First-principles data

With an optimally tuned hybrid (PBE-based, with a spin-orbit correction), we obtain for Ag4 Br1 I3 (space group Pm-3m) a min. direct gap minus Eg (optimally tuned hybrid DFT) of 1.54 eV. With PET-OMat-S (machine-learned potential), we obtain for Pb2 S1 Se1 (space group P3m1) an E_form of -0.5 eV per atom. With PBEsol, we obtain for BN (boron nitride) (space group F-43m) (under 5 GPa pressure) a bulk elastic modulus of 405 GPa. In experiments on BN (zinc blende, F-43m) at ambient pressure, the bulk modulus is 400 GPa (300 K). With PBE+D3(BJ), we obtain for a nanosheet of SnNbVS6 (tin niobium vanadium sulfide) (space group Cm) (1-layer) a cleaving energy of 0.5 J m-2. Calculations on NaTl3VCl6 (sodium thallium vanadium chloride) (space group R-3m) with r2SCAN+U yield a theoretical density of 4.50 g/cc and a decomposition energy (negative if stable) of 47 meV per atom. With PW91, we obtain for WMoGe (tungsten molybdenum germanide) (space group R3m) a mean atomic volume of 16 A^3/atom. With HSE06, we obtain for GaSn2Br5 (space group P-1) a calculated direct gap Eg^dir of 3.16 eV. Calculations on I2 O1 Ta1 (space group Pmma) with HSE06 yield a calculated energy gap of 1.7 eV. Calculations on CaCuO2 (calcium copper oxide) (space group P4/mmm) with r²SCAN yield a theoretical density of 4.85 g/cc and a cohesive energy Ec of 4.92 eV per atom. With PBEsol, we obtain for ScGaAl2N4 (scandium gallium aluminum nitride) (space group P4mm) a lowest ω_opt(Γ) (< 0 if imaginary) of 149.3 cm^-1. With r2SCAN+rVV10, we obtain for F5 Mn1 Sb1 (space group P-1) a calculated energy gap of 3.3 eV. With r²SCAN, we obtain for NaBa2Fe3O7 (sodium barium iron oxide) (space group R3) an E_form of -2.1 eV per atom. With PBEsol, we obtain for the Mo-Co-Ni-Cu compound MoCoNiCu (space group I-4m2) a bulk elastic modulus of 250 GPa. With r²SCAN, we obtain for SrAgP (strontium silver phosphide) (space group I41md) a mean atomic volume of 24 A^3/atom. When SrAgP (P63/mmc) is measured, the volume is 23.09 Å³/atom (diffraction). Calculations on chalcopyrite magnesium silicon diphosphide (space group I-42d) with derived from the RPA on formation and cohesion (on PBEsol's orbitals) yield a RPA-calculated energy of formation per atom of phosphorus of -1.05 eV. With PET-OMAD-S (machine-learned potential), we obtain for C3 Ca2 Mg1 N6 (space group C2/m) a polycrystalline transverse sound velocity of 3.078 km s⁻¹ and a Debye temperature ΘD from the average sound velocity of 439.2 K. With LDA, we obtain for BeZnS2 (beryllium zinc sulfide) (space group P3m1) (+1% axial strain in the [0001] direction) a mean atomic volume of 16 A^3/atom. With PBEsol, we obtain for TaMoN (tantalum molybdenum nitride) (space group P4/nmm) a clean-limit coherence length of 2667 nm, a twice the first moment of the Eliashberg function α²F(ω) of 369 meV², a Fermi-surface variation of the superconducting energy gap Δ of 256 %, an intrinsic London penetration depth of 41 nm and a logarithmic average phonon frequency ω_log of 21.9 meV. Calculations on KFeTe2 (potassium iron telluride) (space group I-4m2) with r2SCAN+rVV10 yield a theoretical density of 4.65 g/cc and a cohesive energy Ec of 3.25 eV per atom. Calculations on rocksalt lead monoselenide (-1% axial strain in the [001] direction) with PBEsol yield a lowest ω_opt(Γ) (< 0 if imaginary) of 47.73 cm^-1, a κl,avg (300 K) of 2.266 W/(m·K), a κ_lat ⊥ c at 300 K of 2.096 W/(m·K), a κL along the c axis at 300 K of 2.605 W/(m·K) and a κl,avg (300 K, no isotope scattering) of 2.279 W/(m·K). In the lab, unstrained PbSe (Fm-3m) shows a thermal conductivity of 1.7 W/(m K) (lattice part, approximate) and a thermal conductivity of 0.017 W/(cm K) (298 K, lattice part). In the lab, unstrained PbSe (cubic, Fm-3m) shows a thermal conductivity of 1.7 W/(m K) (single crystal, 300 K). Calculations on Al1 Ba1 Ge1 H1 (space group P3m1) with PBE+D3(BJ) yield a lowest ω_opt(Γ) (< 0 if imaginary) of 111.0 cm^-1. Calculations on the Nb-Rh-Pt compound Nb5Rh2Pt (space group Pmm2) with PBE yield a magnetic moment of 0.0 μB/atom. With r2SCAN with independent particles and HSE06's gap, we obtain for NaCuZrSe3 (sodium copper zirconium selenide) (space group Pnma) a maximum theoretical power conversion efficiency (PCE) of a solar absorber layer 50 nm thick of 8.9 %. Calculations on a nanosheet of Mo2 S1 Se3 (space group P21/m) (1-layer) with PBE+D3(BJ) yield a cleaving energy of 0.5 J m-2.